Task: estimate the r²SCAN result for the (001) surface of Sc5HfN4 (space group C2/m) (ending in half a plane of Sc over Sc and N).
Answer: surface energy 1.80 J/m2

Q: What does r²SCAN give for BaHfAs2O8 (space group C2/m) (on the lattice of BaTiAs2O8)?
A: The theoretical band gap is 4.96 eV.

Task: estimate the r²SCAN result for CuSnIrS4 (space group Imma).
Answer: electrons per atom (filled shells, Cu 3d) 9.7, band centre from the valence band top (filled shells, Cu 3d) -1.74 eV, electrons per atom (filled shells, Sn 5s) 1.3, band centre from the valence band top (filled shells, Sn 5s) -8.01 eV, electrons per atom (filled shells, Sn 5p) 1.9 and electrons per atom (filled shells, Ir 5d) 7.6

As measured, CuFeO2 (R-3m) has a highest zone-centre phonon of 692 cm⁻¹ (delafossite 3R rhombohedral, single crystal, 300 K, polarized micro-Raman).
Task: estimate the r²SCAN+U result for rhombohedral CuFeO2.
Answer: frequency of the strongest infrared line 345 cm⁻¹, strength of the strongest infrared line 1986 km/mol per formula unit, strength per volume of all the infrared lines 57.35 km/mol per Å³, share of the strongest infrared line in the strength of all 76 % and highest vibration at Γ, without the longitudinal shift 684 cm⁻¹